Formula  Space group  System  Theory  Remark  Result  experiment
DyNi2Ge2  I4/mmm  -  r2SCAN  -  ε′(633 nm) -0.26; imaginary part of the dielectric function at 633 nm 9.6  -
tetragonal Mg2Zr2Ag  I4/mmm, tetragonal  -  r2SCAN  -  absolute value of the nuclear quadrupole coupling constant of zirconium 2.10 MHz; highest Zr NQR frequency 0.629 MHz; principal EFG component V_zz at the Ag site 2.34 ×10²¹ V/m²; Ag quadrupolar asymmetry parameter η_Q 0.00  -
rhombohedral BaPdCdGa  R3m, rhombohedral  -  HSE06  -  theoretical energy band gap 0.00 eV  -
tetragonal Ag2CdSiSe4  I-42m, tetragonal  antisite Se on the Si sublattice (SeSi)  r²SCAN+rVV10 with HSE06 band edges  further charges may be stable  (-/0) CTL above the VBM 1.22 eV; (-/0) CTL below the CBM 0.18 eV; (2-/-) CTL above the VBM 1.33 eV; (2-/-) CTL below the CBM 0.07 eV  -
orthorhombic Sc2TiO5(010) surface  Cmc21, orthorhombic  terminated by O over O and ScTi, from the bulk band edges  HSE06  -  surface electron affinity χ 3.62 eV  -
cubic Ti4CN3  Pm-3m, cubic  neutral vacant N site (VN), N-rich  r2SCAN  -  E_f 3.11 eV  -
SiAlBaON glass (34.3 at.% Si, 4.2 at.% Al, 3.3 at.% Ba, 18 at.% O and 40.1 at.% N)  -  -  r²SCAN+rVV10  a learned potential made the glass; this method failed its lab check; its conductivities tend to be low  k_AF (T = 300 K) 1.07 W m⁻¹ K⁻¹; coefficient of thermal diffusivity at 300 K 0.543 mm²/s  -
BaZnSnS4  Fdd2  -  r2SCAN  signs depend on the cell's orientation  SHG tensor component d32 9.36 pm/V; SHG tensor component d33 -8.25 pm/V; SHG tensor component d31 -6.28 pm/V  -
trigonal SrCd2Sb2  P-3m1, trigonal  -  PBE  -  unit cell dimension a 4.792 angstrom; unit cell dimension c 7.894 angstrom  a = 4.709, c = 7.822 Å (diffraction)
tetragonal LaPtCuZn2  P4/nmm, tetragonal  -  PET-OMAD-S (machine-learned potential)  doubtful: it relaxed to a cell whose proportions differ from the given one's by over 8%  cell volume per atom 18.3 Å³ per atom  -
monoclinic Cs2HgI4 (cesium tetraiodomercurate(II))  P21/m, monoclinic  (10-1) surface, terminated by Cs over I, from the bulk band edges  HSE06  -  surface electron affinity χ 2.85 eV  -
orthorhombic Sc4SiS2(001) surface  Cmcm, orthorhombic  terminated by a half layer of Sc over S, Sc and ScSi  r2SCAN  -  half the trace of the surface stress tensor (tensile positive) 1.3 N/m  -